{"compound": "wurtzite InP", "space_group": "P63mc", "method": "DFT-PBEsol", "average volume per atom [Å³ per atom]": 25.4, "measured": "InP (F-43m): volume = 25.41 Å³/atom (diffraction)"}
{"compound": "sulfuryl chloride", "space_group": "#43", "method": "r2SCAN+D4", "average volume per atom [Å³ per atom]": 21.3}